{"compound": "orthorhombic Ti4AsN2", "space_group": "Cmcm", "method": "r²SCAN", "states at the Fermi level per eV per atom of its element (Ti 3d)": 0.72, "states at the Fermi level per eV per atom of its element (As 4s)": 0.008, "states at the Fermi level per eV per atom of its element (As 4p)": 0.078, "states at the Fermi level per eV per atom of its element (N 2p)": 0.064}
{"compound": "ZnSnF4", "space_group": "P-1", "method": "r²SCAN", "mean electron effective mass [electron masses]": 0.69}
{"compound": "trigonal Y2TeS2", "space_group": "P-3m1", "method": "r²SCAN+rVV10", "elastic constant (C11) [GPa]": 97.5, "elastic constant (C12) [GPa]": 59.5, "elastic constant (C13) [GPa]": 49.1, "elastic constant (C33) [GPa]": 98.7, "elastic constant (C44) [GPa]": 41.3, "elastic constant (C14) [GPa]": 9.9}
{"compound": "Cu2Al2TeS3", "space_group": "C2", "system": "Al vacancy, in the growth that favours it most", "method": "r²SCAN with HSE06 band edges", "formation energy with Fermi level at valence band top (charge -3) [eV]": 6.46}
{"compound": "diamond cubic Si", "space_group": "Fd-3m", "system": "Zn on Si's site", "method": "HSE06", "remark": "shallow levels aren't counted", "highest stable charge [e]": 0, "lowest stable charge [e]": -2}
{"compound": "monoclinic Na2MnTiS4", "space_group": "P2/m", "system": "at a temperature of 300 K", "method": "r²SCAN", "lattice thermal conductivity (a) [W/(m K)]": 1.6, "lattice thermal conductivity (b) [W/(m K)]": 2.5, "lattice thermal conductivity (c) [W/(m K)]": 1.4}
{"compound": "BiGaS3", "space_group": "Ama2", "method": "HSE06", "computed band gap [eV]": 2.41}
{"compound": "Fr2LiSbCl6", "space_group": "Fm-3m", "method": "r²SCAN+rVV10 shifted to the HSE06 gap", "onset of direct absorption at 10 per μm [eV]": 4.17, "direct absorption at 589 nm [per μm]": 0.00, "efficiency of an ideal solar cell 0.5 μm thick by direct absorption [%]": 0.0}
{"compound": "rock-salt AgBr", "space_group": "Fm-3m", "method": "HSE06", "static dielectric constant": 16.1, "observed": "static permittivity = 12.2 (293 K)"}
{"compound": "tetragonal CuNiPuO6", "space_group": "P42nm", "method": "r²SCAN+U", "site moments (Cu) [μB]": -0.93, "site moments (Ni) [μB]": 1.50, "site moments (Pu) [μB]": 1.34}
{"compound": "amorphous Ta0.8Ti0.13Si0.07O2.4", "method": "r²SCAN+rVV10", "remark": "a learned potential made the glass", "Cahill-Pohl minimum thermal conductivity at 300 K [W/(m K)]": 0.78, "Cahill-Pohl minimum thermal conductivity at high temperature [W/(m K)]": 0.83, "longitudinal speed of sound [km/s]": 4.04, "transverse speed of sound [km/s]": 2.29}
{"compound": "2H-tungsten diselenide", "method": "rev-vdW-DF2", "lowest optical phonon at the zone centre (negative if imaginary) [cm⁻¹]": 22.32, "mean lattice thermal conductivity at 300 K [W/(m K)]": 34.91, "lattice thermal conductivity across the c axis at 300 K [W/(m K)]": 51.22, "lattice thermal conductivity along the c axis at 300 K [W/(m K)]": 2.282, "mean lattice thermal conductivity at 300 K with a single isotope of each element [W/(m K)]": 37.42, "observed": "thermal conductivity = 2.2 W/(m K) (along c, 295 K, time-domain thermoreflectance), thermal conductivity = 40 W/(m K) (in the basal plane, 295 K, time-domain thermoreflectance), thermal conductivity = 2.45 W/(m K) (along c, 295 K, time-domain thermoreflectance)"}
{"compound": "kyanite (Al2SiO5)", "method": "r²SCAN", "density [g/cm³]": 3.67, "energy above competing phases [meV/atom]": -6, "cohesive energy [eV/atom]": 6.46, "observed": "density = 3.68 g/cm³ (kyanite, mean specific gravity of gem material)"}
{"compound": "orthorhombic Ba4Pd8As4Bi3Sb", "space_group": "Amm2", "method": "MS-PBEl", "density of states within about 0.4 eV of the Fermi level [states/eV per atom]": 0.424}
{"compound": "monoclinic calcium orthovanadate", "space_group": "C2/m", "system": "p-type transport", "method": "r²SCAN + spin-orbit coupling", "Seebeck coefficient at 600 K (doping 1e+18 per cm³) [μV/K]": 786, "Seebeck coefficient at 600 K (doping 1e+19 per cm³) [μV/K]": 587, "Seebeck coefficient at 600 K (doping 1e+20 per cm³) [μV/K]": 390, "Seebeck coefficient at 600 K (doping 1e+21 per cm³) [μV/K]": 202}
{"compound": "InGaP2", "space_group": "Cm", "method": "r²SCAN", "volume [Å³ per atom]": 22.9}